Crystal	Symmetry	Case	Functional	Calculated bandgap [eV]	measured
tetragonal ordered GaP0.2As0.8	I-4m2, no. 119	(001) biaxial strain, ε = -1.6%	HSE06	1.64	unstrained GaP0.2As0.8 (alloy, F-43m): band gap 1.62 eV (300 K)
rhombohedral scandium aluminum chromium oxide ScAlCr2O6	R3, no. 146	-	r2SCAN+U	2.92	-
Sr3TiO5	P4/ncc	-	r2SCANh	4.67	-
tetragonal palladium germanide Pd21Ge8	I41/a, no. 88	-	r²SCAN	0.00	-